Compound & Symmetry & System & expt. & Theory & Remark & Result \\
\hline
amorphous indium zinc gallium tin oxide (In₀.₆₄Zn₀.₂₁Ga₀.₀₉Sn₀.₀₆O₁.₄₂₅) & - & - & - & r2SCAN+rVV10 & a learned potential made the glass & mass density ρm 6.557 g/cm^3; elastic modulus (E) 114.776 GPa; average coordination number of the cations 5.340; average bond length 2.111 Å; energy of formation -1.769 eV atom⁻¹ \\
TiSn3O8 & Immm & Al on Ti's site & - & HSE & further charges may be stable & full width at half maximum of the emission band at room temperature for electron capture at charge 0 0.70 eV \\
K₂Ca₃Br₈ & C2/m & - & - & r2SCAN+rVV10 & - & per-atom electron population of the occupied K(3p) states 6.0; occupied K 3p band center relative to the valence band maximum -11.61 eV; per-atom electron population of the occupied Br(4p) states 5.8; occupied Br 4p band center relative to the valence band maximum -0.97 eV \\
Fdd2 Sr3P4(110) on P-4m2 AlInP2(100) [zincblende (110)], fit 2 & - & - & - & r2SCAN+rVV10 & - & W_sep 0.837 J m⁻²; minimum atom–atom distance between film and substrate 2.36 Å; interface dipole -1.29 eV \\
Pb₂O₃ & Pmn2₁ & - & Pb2O3 (P21/c): volume 15.28 Å³/atom (diffraction) & r²SCAN & - & V/N 14.6 A^3/atom \\
RbScO₂ & P6₃/mmc & at 600 K & - & r²SCAN & - & Λ_median of heat-carrying phonons 7.3 nm; median vg of heat-carrying phonons 3.5 km/s; median heat-carrier lifetime 2.9 ps \\
ScZrP & P-62m & - & - & r²SCAN & - & average net Bader charge per Sc atom 1.32 e; average net Bader charge per Zr atom 0.80 e; average net Bader charge per P atom -2.12 e \\
Fe4CoB2Si & Fmmm & Ga substituting for B, 1 in 8 & - & HSE & - & density of states N(E) averaged over approximately EF ± 0.4 eV 0.270 states/eV per atom; spin polarisation in the vicinity of the Fermi level -37.84 %; total spin moment ms of the cell 45.91 Bohr magnetons; largest on-site spin moment 2.850 Bohr magnetons \\
HgCdTe2 & P-4m2 & Hg vacancy, in the growth that favours it most & - & r2SCAN+rVV10 with HSE06 band edges & - & energy of formation for net charge +4 with the electron chemical potential at the VBM 2.17 eV; energy of formation for net charge +3 with the electron chemical potential at the VBM 1.86 eV; energy of formation for net charge +2 with the electron chemical potential at the VBM 1.62 eV; energy of formation for net charge 0 with the electron chemical potential at the VBM 1.34 eV; energy of formation for net charge -2 with the electron chemical potential at the VBM 1.85 eV \\
LaNiGa & P2₁/c & - & - & r²SCAN & - & bulk modulus K 65 GPa \\
RuGe₂ & P4/mmm & on the lattice of RuSi2 & - & MACE-MPA-0 (machine-learned potential) & - & elastic stiffness constant C44 53.15 GPa; Poisson's ratio (Hill) 0.364; aggregate compressional wave velocity VP 6.737 km/s; polycrystalline transverse sound velocity 3.119 km/s; Debye temperature from elastic constants 432.1 K \\
Zr₅ZnSn₃ & P6₃/mcm & - & - & r²SCAN & - & g(EF) 0.67 per eV per atom \\